DFT-r2SCAN gives CuNi3Se8 in C2/m, No. 12 a unscreened plasma energy of free electrons of 3.30 eV, a least unscreened plasma energy over polarisations of 3.18 eV, a lowest plasmon of 20.63 eV, a plasmonic quality −ε1/ε2 at 633 nm of 0.38, a sunlight absorbed by an opaque piece of 38 % and a daylight through a 10 nm film of 23 %. DFT-r2SCAN gives BaMg2Al2N4 in Cm, No. 8 (at T = 600 K) a lattice thermal conductivity (a) of 5.4 W/(m K), a lattice thermal conductivity (b) of 8.0 W/(m K) and a lattice thermal conductivity (c) of 4.9 W/(m K). HISS predicts that AgSn2 in Fm-3m, No. 225 has a lowest optical phonon at the zone centre (negative if imaginary) of 85.51 cm⁻¹. DFT-r2SCAN predicts that Sc2Zr2Ir3 in R-3m, No. 166 has a mean Bader basin volume (Sc) of 11.7 Å³, a mean Bader basin volume (Zr) of 13.3 Å³ and a mean Bader basin volume (Ir) of 28.3 Å³. r2SCAN0 predicts that NaCdAsO4 in I-4, No. 82 has a theoretical smallest direct gap of 5.485 eV. DFT-r2SCAN predicts that strontium monogermanide in Cmcm, No. 63 has an absorption of a small sphere in water (400 to 700 nm) of 10 μm²/μm³ and an absorption of a small sphere in water (700 to 1350 nm) of 5.8 μm²/μm³. PBE0 gives GdCOB in Cm, No. 8 an isotropic shear modulus of 45.3 GPa, an isotropic Young's modulus of 119 GPa, an isotropic Poisson's ratio of 0.310, an elastic constant C11 of 172 GPa, an elastic constant C12 of 65.8 GPa and an elastic constant C13 of 79.9 GPa. DFT-r2SCAN predicts that Sc5Cr2C7 in Cmmm, No. 65 has an electrons per atom (filled shells, Sc 3d) of 1.8, a band centre from the Fermi level (filled shells, Sc 3d) of -2.72 eV, an electrons per atom (filled shells, Cr 3d) of 5.0, a band centre from the Fermi level (filled shells, Cr 3d) of -2.37 eV, an electrons per atom (filled shells, C 2p) of 3.3 and a band centre from the Fermi level (filled shells, C 2p) of -3.70 eV. DFT-r2SCAN predicts that La2Cu3AuGe4 in P-4m2, No. 115 has a unscreened plasma energy of free electrons of 4.21 eV, a least unscreened plasma energy over polarisations of 3.55 eV, a lowest plasmon of 14.27 eV, a sunlight absorbed by an opaque piece of 42 %, a daylight through a 10 nm film of 23 % and a width of hyperbolic range of 0.00 eV. r2SCAN+rVV10 gives LaMg(100) on top of ThCu2P2(0001) a shortest distance across of 2.98 Å and an interface dipole of -1.91 eV. PET-MAD-S 1.6 (machine-learned potential) predicts that Sc2In2S in R-3m, No. 166 has a bulk modulus of 64 GPa. r2SCAN+rVV10 predicts that ScAlNb2Te6 in P-3m1, No. 164 has a volume of 28 Å³/atom. PET-OMat-S (machine-learned potential) predicts that neutral Ni_{Pd} in HfPdNiAl in P-6m2, No. 187 (relative to the pure elements, supercell of 32 atoms) has a formation energy of 0.4 eV. DFT-PBEsol gives AgHg2GaSe2S2 in Cm, No. 8 (keeping the AgHg2InSe2S2 lattice) a lowest optical phonon at the zone centre (negative if imaginary) of 25.71 cm⁻¹. r2SCAN+rVV10 gives AgCu2AsTe4 in I-42m, No. 121 an elastic constant (C11) of 71.9 GPa, an elastic constant (C12) of 49.8 GPa, an elastic constant (C13) of 47.6 GPa, an elastic constant (C33) of 68.1 GPa, an elastic constant (C44) of 25.4 GPa and an elastic constant (C66) of 28.8 GPa. When unstrained Ag2GeS3 (Cmc21) is measured, the smallest direct gap is 2.13 eV (powder, UV-vis diffuse reflectance). MGGAC gives Ag2GeS3 in Cc, No. 9 (ε_biax = +1% in the (010) plane, all other strains zero) a theoretical smallest direct gap of 1.301 eV. HISS predicts that BeZn4S5 in I-4m2, No. 119 has a volume of 18 Å³/atom. r2SCAN+rVV10 gives GeTaF7 in P21/m, No. 11 an electron mass within layers of 5.7 m_e, an electron density of states mass of 7.8 m_e, an effective density of conduction states at 300 K of 5.5e+20 per cm³, a distance to the next conduction band of 0.00 eV, a hole mass of 6.1 m_e and a hole mass within layers of 5.7 m_e. DFT-r2SCAN predicts that Ti2NiIn in P4/mmm, No. 123 has a bulk modulus of 121 GPa. DFT-r2SCAN gives ZrAl2Si in I-4m2, No. 119 a colour CIELAB (L*) of 78, a colour CIELAB (a*) of 2, a colour CIELAB (b*) of -1 and a colour CIELAB (C*) of 2. vdW-DF-cx gives InSbTe3 in R3m a magnetic moment of 0.0 μB/atom. optPBE-vdW predicts that Mn2Fe2PdNi in P2/m has a magnetic moment of 2.2 μB/atom. r2SCAN+rVV10 predicts that the (001) surface of CuAlCOCl4 in P-1 (ending in Cl over Cl and CuAlCO, from the bulk band edges) has a surface electron affinity of 3.6 eV. DFT-HSE06 gives AmAt3 in R-3, No. 148 a theoretical gap of one spin of 4.24 eV.